Calculated properties

Compound, Space group, Theory, Remark, E_f [eV/atom], observed
YLiO2, P63/mmc, r²SCAN, -, -3.1, -
Al1 Y1 Zn2, Cmcm, r²SCAN, -, -0.4, -
Hf3AuC2, P63/mmc, r²SCAN, -, -0.9, -
Nb2 S1, P4/nmm, GAM, doubtful: it includes the strain energy of another functional's geometry, -0.4, -
Mg2 Pt4 Si3 Ta1, P-4m2, GGA-PBEsol, -, -0.6, -
CuTa2O6, Immm, r²SCAN, -, -2.6, -
Br9 Cs3 Mg1 Pb2, P-3m1, r²SCAN+rVV10, -, -1.6, -
PbSeO4 (lead selenate), I4_1/a, r²SCAN, -, -1.0, "PbSeO4 (P21/c): formation enthalpy = -622.3 kJ/mol (powder, 298 K, precipitation calorimetry)"
Be1 Hg4 Se5, I-4, LDA, doubtful: it includes the strain energy of another functional's geometry, -0.3, -
Ge1 Pt3 Si2 Ti3, P-6, r²SCAN, -, -1.0, -
Al1 Ni1 Ru1 Zn1, Pmmm, r²SCAN, -, -0.4, -
Al1 Ba1, R-3m, r²SCAN+rVV10, -, -0.2, -
Bi1 Lu2 O8 Sb1, C2, GGA-PBEsol, -, -2.2, -
Fe2HfAl, P4/mmm, r²SCAN, -, -0.2, -
Al4 Sn1 Te7, Pmn2_1, r²SCAN+rVV10, -, -0.5, -
Li3 O12 Sr1 Ta4, Im-3, r²SCAN+rVV10, -, -3.0, -